Simulation summary

r²SCAN gives BaCu₂Sn in R3̄m a L* value of 74, an a* of 4, a b* of 7 and a C* value in CIELAB color space of 9.

r²SCAN predicts that Ti₂NbC in R3̄m has a Ti–C nearest-neighbor distance of 2.11 Å and a nearest-neighbour spacing d(Nb–Nb) of 3.01 Å.

r²SCAN predicts that Li₂BaMg₂Ge₂ in R3̄m has an absorption cross section per unit volume of a small sphere in water from 400 to 700 nm of 9.9 μm²/μm³ and an absorption cross section per unit volume of a small sphere in water from 700 to 1350 nm of 2.5 μm²/μm³.

r²SCAN predicts that ScMg₃Co₈ in P3m1 has a Sc 3d projected DOS at the Fermi level (states/eV per Sc atom) of 0.46 and a Co 3d projected DOS at the Fermi level (states/eV per Co atom) of 0.83.

r2SCAN+rVV10 gives ordered WPbS₂.₅Se₁.₅ in P3m1 an electronic DOS in a window of about ±0.4 eV centered on the Fermi energy of 0.403 states/eV per atom.

r²SCAN predicts that Li₄Sr₂PbSn in Pmm2 has a nearest-neighbour spacing d(Li–Li) of 2.82 Å, a Li–Sn nearest-neighbor distance of 2.84 Å, a Li–Pb nearest-neighbor distance of 2.87 Å, a Li–Sr nearest-neighbor distance of 3.46 Å and a Sr–Pb nearest-neighbor distance of 3.47 Å.

r²SCAN gives the 193Ir Mössbauer spectrum of HfIrGa in Pnma an Ir Mössbauer shift δ (w.r.t. Ir metal) of 1.41 mm/s.

HSE06+SOC predicts that holes in K2PdH4 in I4/mmm (remark: The holes are so heavy that they may hop rather than move in bands, which the calculation assumes) has a S at carrier concentration 1e+18 cm⁻³ and T = 600 K of 832 uV/K, a S at carrier concentration 1e+19 cm⁻³ and T = 600 K of 634 uV/K, a S at carrier concentration 1e+20 cm⁻³ and T = 600 K of 435 uV/K and a S at carrier concentration 1e+21 cm⁻³ and T = 600 K of 236 uV/K.

r²SCAN predicts that TlCuPO₄ in C2/c has a formation energy from the elements of -1.70 eV atom⁻¹.

r²SCAN predicts that ThNi2Zn in R-3m has a theoretical electronic band gap of 0.00 eV.

r²SCAN predicts that neutral V_O in SrGe₄O₉ in P321 (Wyckoff 3f, x = 0.51, y = 0, z = 0.5, oxygen-rich growth conditions) has a formation energy before geometry optimization of 4.53 eV and a ΔM_tot of 0.0 μB.

r2SCAN+U predicts that CrAm2O4 in I4/mmm has a chromium 3d occupation number per atom of 4.1, an EF-referenced center of mass of the occupied Cr 3d partial DOS of -4.01 eV, an americium 6d occupation number per atom of 1.1, an EF-referenced center of mass of the occupied Am 6d partial DOS of -4.93 eV, an americium 5f occupation number per atom of 6.5 and an EF-referenced center of mass of the occupied Am 5f partial DOS of -0.55 eV.

r²SCAN gives Pt₁₂In₃Ge in P4/mmm an imaginary part of the interband dielectric function at 3 eV of 18 and an imaginary part of the interband dielectric function at 5 eV of 7.3.

QSGW predicts that NaLiHfF₆ in P312 has a theoretical electronic band gap of 13.56 eV.

r2SCAN+rVV10 predicts that amorphous Al95Si5 oxynitride with 23% N (remark: a learned potential made the glass; this method failed its lab check; its conductivities tend to be low) has an Allen-Feldman thermal conductivity at 300 K of 1.52 W/m-K and a thermal diffusivity α at 300 K of 0.634 mm²/s.

r²SCAN gives Y₃Au₈Al₃ in C2/m an absorption cross section per unit volume of a small sphere in water from 400 to 700 nm of 23 μm²/μm³ and an absorption cross section per unit volume of a small sphere in water from 700 to 1350 nm of 4.1 μm²/μm³.

G0W0+BSE gives ZrGa₂F₈ in C2/m (keeping the TiGa₂F₈ lattice) a ground-state direct-exciton binding energy of 1.611 eV, a photon energy of the first optically allowed exciton resonance of 5.664 eV and a refractive index at 589 nm including excitonic effects of 1.571.

r²SCAN predicts that ZrIn₂ in I4₁/amd has a formation energy from the elements of -0.40 eV atom⁻¹. When it is measured, the formation enthalpy is -114.6 kJ/mol (298 K, drop solution calorimetry in liquid aluminium).

HSE predicts that NaGeSe₂ in P2/m has a theoretical electronic band gap of 1.10 eV.

r2SCAN+rVV10 predicts that the HfSe₂/PtTeSe vdW heterojunction has an Eb of 14.33 meV/Å², an interlayer distance of 3.382 Å and an interface dipole barrier of -0.025 eV.

HSE predicts that V_Ga-Ca_Ga in β-gallium sesquioxide (remark: Ca_Ga–v_Ga(0) can rearrange into a lower defect; Ca_Ga–v_Ga can rearrange into a lower defect; v_Ga can rearrange into a lower defect) has a binding energy of the complex (energy cost of separating the pair) for neutral pair from neutral constituents of 2.18 eV.

HSE predicts that Cs3SmTb2Te6 in C2/m (remark: 4f levels left out) has a theoretical smallest direct band-gap energy Eg,dir of 2.49 eV, a theoretical E_gap with SO coupling of 1.57 eV and a theoretical smallest direct gap including spin–orbit coupling (SOC) of 2.36 eV.

r2SCAN+rVV10 with HSE06 band edges gives Pna2₁ BeSiN₂(120)/P4₂/mnm TiO₂(100), lattice match 2 a valence band discontinuity ΔEv (positive if higher in the film) of 1.05 eV and a conduction band discontinuity ΔEc (positive if higher in the film) of 4.18 eV.

r2SCAN+SOC gives CuZn₂AlSe₄ in I4̄2m a spin-orbit splitting energy Δ0 of the valence band of 0.13 eV, a SOC-induced valence-band spin splitting of 5 meV, a VB spin-splitting coefficient α of 0.14 eV Å and a conduction-band spin splitting of 0.00 meV.

r²SCAN predicts that Y₃PtLi₂ in P3̄m1 has an electronic DOS in a window of about ±0.2 eV centered on the Fermi energy of 0.566 states/eV per atom.

r²SCAN gives YCoZn₁₁ in C2/m a calculated density of 7.49 g/cc.

GGA-PBEsol predicts that Sr₂ScSbO₆ in I4/m (under biaxial strain of -0.8% in the (110) plane) has a min. optical phonon freq. at Γ (imag. as negative) of -69.67 cm^-1, an average high-frequency dielectric constant of 4.270 and an orientationally averaged refractive index in the long-wavelength limit of 2.066.

r²SCAN gives AgPd3Se6 in P21/m a silver 4d occupation number per atom of 9.8, an EF-referenced center of mass of the occupied Ag 4d partial DOS of -3.65 eV, a palladium 4d occupation number per atom of 8.8, an EF-referenced center of mass of the occupied Pd 4d partial DOS of -3.37 eV, a selenium 4p occupation number per atom of 4.3 and an EF-referenced center of mass of the occupied Se 4p partial DOS of -3.35 eV.

r2SCAN+U+rVV10 predicts that ordered TiBr₁.₅Cl₁.₅ in Pm has a me* (DOS) of 16 m₀, an effective density of states for electrons at T = 300 K of 1.6e+21 cm⁻³, an energy separation to the next conduction band of the same spin of 0.00 eV, a mh of 3.0 m₀, a density of states effective mass of holes of 7.5 m₀ and a valence-band effective DOS at 300 K of 5.2e+20 cm⁻³.

HSE gives ScPb₂TaO₆ in P4/mmm a theoretical electronic band gap of 3.11 eV.

LAK predicts that Sr₃In₄O₉ in R32 (remark: doubtful: it includes the strain energy of another functional's geometry) has a formation energy from the elements of -2.35 eV atom⁻¹.

r2SCAN+rVV10 shifted to the HSE06 gap gives CsRb2LiO2 in Pnnm a direct optical absorption onset E_onset at 1 μm⁻¹ of 3.52 eV, a theoretical absorption threshold measured from the band-gap energy of 0.49 eV, a direct optical absorption onset E_onset at 10 μm⁻¹ of 4.20 eV, a direct absorption coefficient at 589 nm of 0.00 per μm and a limiting efficiency of a 0.5-micrometre-thick solar cell based on the direct absorption spectrum of 1.2 %.